RuS2 (pyrite, Pa-3, Z = 4) by measurement -> volume of the unit cell 176.6 Å³, or 14.72 Å³ per atom
LaNiO3 (R-3c, hexagonal axes, 30 atoms per cell, 298 K, X-ray powder diffraction) by measurement -> volume of the unit cell 338.8 Å³, or 11.29 Å³ per atom
YbF2 (CaF2 type, Fm-3m, Z = 4) by measurement -> volume of the unit cell 175.5 Å³, or 14.63 Å³ per atom
YMn4Cu3O12 (Im-3, Z = 2, diffraction) by measurement -> volume of the unit cell 385 Å³, or 9.63 Å³ per atom
K2PbNi(NO2)6 (cubic, Fm-3, Z = 4) by measurement -> volume of the unit cell 1184 Å³, or 13.46 Å³ per atom
Ca (Fm-3m, 4 atoms per cell, 293 K) by measurement -> volume of the unit cell 173.9 Å³, or 43.48 Å³ per atom
NH14ZnC6O3Cl (P-1, 52 atoms per cell, 150 K, diffraction) by measurement -> volume of the unit cell 462.6 Å³, or 8.90 Å³ per atom
BaUS3 (Pnma, 20 atoms per cell, 100 K, diffraction) by measurement -> volume of the unit cell 553.9 Å³, or 27.70 Å³ per atom
ZnMo6Se8 (rhombohedral, R-3, Z = 3, hexagonal axes) by measurement -> volume of the unit cell 907.2 Å³, or 20.16 Å³ per atom
LuB2 (P6/mmm, Z = 1, diffraction) by measurement -> volume of the unit cell 33.78 Å³, or 11.26 Å³ per atom
NaSmS2 (α-NaFeO2 type, R-3m, hexagonal axes, 12 atoms per cell, X-ray diffraction) by measurement -> volume of the unit cell 283.1 Å³, or 23.59 Å³ per atom
Cu2FeGeS4 (stannite, I-42m, 16 atoms per cell, 300 K) by measurement -> volume of the unit cell 299.1 Å³, or 18.69 Å³ per atom
DyBi2IO4 (P4/mmm, 8 atoms per cell, diffraction) by measurement -> volume of the unit cell 145.9 Å³, or 18.23 Å³ per atom
NdMn2Si2 (I4/mmm, Z = 2, diffraction) by measurement -> volume of the unit cell 167.3 Å³, or 16.73 Å³ per atom
CuC5O2N3H5Cl (P21/c, Z = 4, 100 K, diffraction) by measurement -> volume of the unit cell 758.8 Å³, or 11.16 Å³ per atom
NpSb (rocksalt, Fm-3m, 8 atoms per cell, arc-melted) by measurement -> volume of the unit cell 244 Å³, or 30.50 Å³ per atom